According to GW (G0W0 from PBE), HfNiGe (F-43m) (remark: doubtful: the step to a band edge, which was taken from another method's bands, may not hold here) has a calculated band gap of 1.17 eV.
At the r2SCAN meta-GGA level, Ru<sub>2</sub>Be<sub>3</sub> (P4/mbm) shows a volume of 9.9 Å³ per atom.
According to r²SCAN+rVV10, Bi<sub>2</sub>SeCl (R-3m) has a density of 7.09 g/cm³, an energy above competing phases of 36 meV/atom, a cohesive energy of 2.86 eV/atom and a states at Fermi level of 0.06 per eV per atom.
According to r²SCAN+U, CuFe2(AsO4)2(OH)2 (P-1) has a density of 4.34 g/cm³ and an energy above competing phases of -27 meV/atom.
At the r²SCAN+rVV10 level, Hf<sub>3</sub>Cl<sub>10</sub> (P-1) shows a net magnetic moment of 0.00 μB per atom.
According to r²SCAN+rVV10, Sc<sub>5</sub>U<sub>3</sub>S<sub>8</sub> (R-3m) has a largest atomic moment of 2.24 μB, a magnetisation of 0.32 T, a size of the spin polarisation at Fermi level of 33 % and a lead of parallel spins over the best other order of 6 meV per magnetic atom.
At the r2SCAN meta-GGA level, FeZrF<sub>6</sub> (Fm-3m) shows a largest atomic moment of 3.48 μB and a magnetisation of 0.00 T.
At the r2SCAN meta-GGA level, VFeH (Pmma) shows a volume of 9.0 Å³ per atom.
At the DFT (PBEsol) level, CaMgPd<sub>2</sub> (Fm-3m) shows a net magnetic moment of 0.00 μB per atom.
According to r2SCAN meta-GGA, vacancy-ordered double perovskite Cs<sub>2</sub>PtI<sub>6</sub> has a density of 5.244 g/cm³, a mean distance to the nearest neighbour of 3.010 Å, a lattice constant a of 11.57 Å and a mean distance from the Pt site to its 6 nearest neighbours of 2.701 Å. In the lab, Cs2PtI6 (Fm-3m) shows a = 11.158 Å (diffraction).
According to r2SCAN meta-GGA, Li<sub>4</sub>MgAl (Immm) has a density of 1.22 g/cm³, an energy above competing phases of 18 meV/atom, a cohesive energy of 2.02 eV/atom and a states at Fermi level of 0.35 per eV per atom.
At the r2SCAN meta-GGA level, Mn3PtBe (R3m) shows a net magnetic moment of 0.70 μB per atom.
According to HSE06 hybrid DFT, CsNa<sub>2</sub>AuS<sub>2</sub> (Pnnm) has a net magnetic moment of 0.00 μB per atom.
At the DFT (PBEsol) level, Hf3Ta3SiAs2 (P-62m) shows a volume of 17.3 Å³ per atom.
At the DFT (PBEsol) level, Hf<sub>2</sub>Al (I4/mcm) (lattice fixed to that of Hf<sub>2</sub>Ni) shows a density of states within about 0.2 eV of the Fermi level of 0.876 states/eV per atom, a Drude plasma energy (mean over directions) of 4.369 eV, a Drude plasma energy (in the basal plane) of 4.070 eV, a Drude plasma energy (along c) of 4.912 eV, a resistivity times mean free path, ρλ (mean over directions) of 10.57 10⁻¹⁶ Ω m² and a resistivity times mean free path, ρλ (in the basal plane) of 12.16 10⁻¹⁶ Ω m².
According to HSE06 hybrid DFT, YBiO<sub>2</sub>Cl<sub>2</sub> (P2<sub>1</sub>/m) has a calculated band gap of 5.06 eV.
At the DFT (PBEsol) level, LiNCO (R3m) shows a lowest optical phonon at the zone centre (negative if imaginary) of 88.81 cm⁻¹.
According to DFT (PBEsol), LiTlSe<sub>2</sub> (I-42d) has an elastic constant C33 of 45.26 GPa, an elastic constant C44 of 17.08 GPa, a Poisson's ratio (Hill average) of 0.335, a longitudinal speed of sound in a polycrystal of 2.822 km/s, a transverse speed of sound in a polycrystal of 1.405 km/s and an elastic Debye temperature of 156.8 K.
At the MACE-MPA-0 (machine-learned potential) level, RbNa2 (P-3m1) shows a formation energy of 0.05 eV per atom.
According to r2SCAN meta-GGA, Ba<sub>2</sub>ScOsO<sub>6</sub> (Cmcm) has a formation energy of -2.75 eV per atom.
At the linear response in PBEsol level, Nb3ReOs2 (P-3m1) shows an electron-phonon coupling λ of 1.65.
According to r2SCAN meta-GGA, SrLaBr<sub>5</sub> (P2<sub>1</sub>/m) has an electronic permittivity of 3.45.
According to r²SCAN+rVV10, Tl<sub>3</sub>PS<sub>4</sub> (110) (I-43m) (atoms: as cut) has a surface semilocal ionisation energy of 4.05 eV and a surface semilocal electron affinity of 2.03 eV.
At the r2SCAN meta-GGA level, NaHg (Cmcm) shows a width of the clear window above the lowest plasmon of 0.00 eV, a width of the hyperbolic range of photon energy of 0.00 eV, a chroma C* of 39, a lightness L* of 83, a redness a* of 13 and a yellowness b* of 37.
At the r²SCAN, of the electrons alone, at long wavelengths level, NaPO<sub>3</sub>NH<sub>3</sub> (P6<sub>3</sub>) shows a refractive index of 1.553 and a birefringence of 0.035.
At the DFT (PBEsol) level, NbTaW<sub>2</sub> (P4/mmm) shows an elastic constant C13 of 186.2 GPa, an elastic constant C33 of 402.2 GPa, an elastic constant C44 of 72.12 GPa, a Drude plasma energy (mean over directions) of 8.191 eV, a Drude plasma energy (in the basal plane) of 8.159 eV and a Drude plasma energy (along c) of 8.254 eV.
At the PBEsol level, Al2O3: α-Al2O3 with 1 N added and 3 O removed, in charge state +1, structure 09f3fd shows an energy from the start of -0.03 eV.
According to DFT (PBEsol), Ti<sub>2</sub>Ge<sub>2</sub>SbTe (P4mm) has a phonon-limited resistivity at 300 K along the best direction of 21.97 μΩ cm, a ratio of the highest to the lowest resistivity by direction of 5.88, a phonon-limited resistivity at 77 K by Ziman's formula of 4.30 μΩ cm, a rise of the phonon-limited resistivity with temperature at 300 K of 0.37 % per K, a Drude lifetime of the electrons at 300 K of 17.6 fs and a plasma energy in PBEsol of 3.02 eV.
At the HSE06 hybrid DFT level, MgZnO<sub>2</sub> (Pmc2<sub>1</sub>) shows a calculated least direct gap of 3.84 eV, a density of 4.26 g/cm³ and an energy above competing phases of 40 meV/atom. In the lab, MgZnO2 (alloy, P63mc) shows a band gap of 4.5 eV (film).
According to DFT (PBE), orthorhombic ZnSiN<sub>2</sub> has a lowest optical phonon at the zone centre (negative if imaginary) of 136.9 cm⁻¹, a mean electronic relative permittivity of 5.145 and a long-wavelength refractive index (mean over directions) of 2.268. As measured, ZnSiN2 (Pna21) has a refractive index of 2.179 (film, at 676.4 nm, in the basal plane, TE min guided mode, assumed to be n_x).
At the r2SCAN meta-GGA level, β-LiAl (-1.5% [111] uniaxial strain) shows a resistivity from phonons at 300 K (in the basal plane) of 32.90 μΩ cm, a resistivity from phonons at 300 K (along c) of 39.72 μΩ cm, an electron-phonon coupling constant λ of 0.210 and an electrons' mean free path at 300 K of 17.06 nm. In experiments on unstrained LiAl (Fd-3m), the resistivity is 27 μΩ cm (295 K). In experiments on unstrained LiAl (NaTl type, Fd-3m), the resistivity is 10 μΩ cm (approximate value).
At the DFT (PBEsol) level, Mg2SiO4 (Fd-3m) (at 7.5 GPa) shows a volume of 9.1 Å³ per atom. In experiments on Mg2SiO4 (Fd-3m) at ambient pressure, the volume is 9.36 Å³/atom (diffraction).